DFT results

At the vdW-DF-cx level, RaPb2Cl6 (P321) shows a calculated electronic band gap of 3.14 eV. According to r2SCAN meta-GGA, InAcTe2 (Fm-3m) has a volume of 33.3 Å^3/atom. At the PBE against the same structure level, cubic In1 Mg3 (Fm-3m) (compare: structure) shows a ΔE_PBE relative to the trial's reported lower-energy structure of 46 meV/atom. In experiments on unstrained Ba1 F2 (cubic fluorite, Fm-3m), the band gap is 11.0 eV. According to GLLB-SC, cubic Ba1 F2 (Fm-3m) (lattice parameters set to PbF2 values) has a calculated electronic band gap of 12.56 eV. According to PBEsol, from the optical spectrum, cubic Ga1 Mg2 Zn1 (Fm-3m) (wavelength: 800, thickness: 10) has a plasma frequency of the Drude term of 9.06 eV. According to r2SCAN meta-GGA, orthorhombic Cr1 K3 Se4 (Fmm2) has a magnetic moment of 0.12 μB per atom. According to r2SCAN meta-GGA, monoclinic Cr1 H3 V1 (Cm) has a ρ of 4.87 g/cm³, an E_coh per atom of 3.13 eV/atom and a N(EF) of 0.11 per eV per atom. According to DFT (PBEsol), hexagonal Mg1 N7 Si4 Y1 (P63) has an E_f of -1.22 eV/atom. In experiments on Cs2WCl6 (Fm-3m), the volume is 29.87 Å³/atom (293 K, diffraction). According to r²SCAN+U, vacancy-ordered double perovskite Cs2WCl6 has a volume of 31.3 Å^3/atom. At the DFT (PBE) level, orthorhombic Al1 B4 Cr4 (Immm) shows an E_f of -0.51 eV/atom. According to HSE06@PBE, tetragonal K1 Li1 Te1 (P4/nmm) has a calculated minimum direct energy gap of 3.333 eV. According to r²SCAN+rVV10, trigonal Cu2 K1 S2 (P-3m1) has an energy width ΔE of the transparent range above the lowest plasmon resonance of 0.22 eV, a hyperbolic bandwidth of 0.59 eV, a chroma in the L*a*b* color space of 5, a CIELAB L* of 37, a colour coordinate a* of 3 and a b* (yellowness/blueness) of -4. At the DFT-LDA level, hexagonal ordered Hf0.25Ti0.75N (P-6m2) shows an electronic density of states near the Fermi level (within about 0.2 eV) of 0.317 states/eV per atom. At the r²SCAN+rVV10 level, rhombohedral Sb2 Zn7 (R-3m) shows a hyperbolic bandwidth of 0.00 eV, a chroma in the L*a*b* color space of 1, a CIELAB L* of 93, a colour coordinate a* of 0.00, a b* (yellowness/blueness) of 1 and a lowest of the three principal plasma energies of 6.98 eV. At the r²SCAN+rVV10 level, hexagonal Be1 F2 (P6/m) shows a static k value of 2.6. In the lab, Ge (Fd-3m) shows a shear modulus of 54.8 GPa, a Young's modulus of 131.6 GPa (isotropic aggregate from single-crystal elastic constants), a C11 of 128.9 GPa (single crystal, 298 K), a C12 of 48 GPa (single crystal, 300 K) and a C44 of 68.16 GPa. According to DFT (PBEsol), diamond-cubic Ge (Fd-3m) has an electronic density of states near the Fermi level (within about 0.2 eV) of 0.018 states/eV per atom, a Hill shear modulus of 48.07 GPa, a Hill Young's modulus EH of 116.7 GPa, a C11 of 115.2 GPa, a C12 of 44.24 GPa and a C44 of 58.94 GPa. According to HSE06 hybrid DFT, rhombohedral O4 Os1 Sn3 W1 (R3m) has a calculated electronic band gap of 1.84 eV. At the DFT (PBE) level, orthorhombic Ag1 Cs2 P1 (Cmcm) shows a ρ of 4.64 g/cm³, an energy above the convex hull of competing phases of -102 meV/atom and an E_coh per atom of 2.18 eV/atom. According to MACE-MPA-0 (machine-learned potential), NaInSi2O6 pyroxene has an E_f of -2.55 eV/atom. At the r²SCAN+rVV10 level, trigonal Sb2 Se2 Te1 (P-3m1) shows an E_f of -0.19 eV/atom. At the DFT-LDA level, α-quartz SiO2 (P3121) ((0001) biaxial strain, ε = +2%) (remark: doubtful) shows a hole effective mass (harmonic mean over directions) of 3.506 m₀. At the PBEsol on HSE06 bands with spin–orbit coupling level, antifluorite Li2Se (P = 1.5 GPa) shows an isotropically averaged electron mobility μe at 300 K of 145.9 cm²/(V s) and a directionally averaged hole mobility at 300 K of 36.07 cm²/(V s). According to PBE+D3(BJ), HfCl4 (P2/c) (+1.5% biaxial strain in the (001) plane, other dimensions held) has a calculated electronic band gap of 4.02 eV. At the r²SCAN+U level, orthorhombic Cu1 F7 K1 Mn1 (Imma) shows a ρ of 3.43 g/cm³ and an energy above the convex hull of competing phases of 15 meV/atom.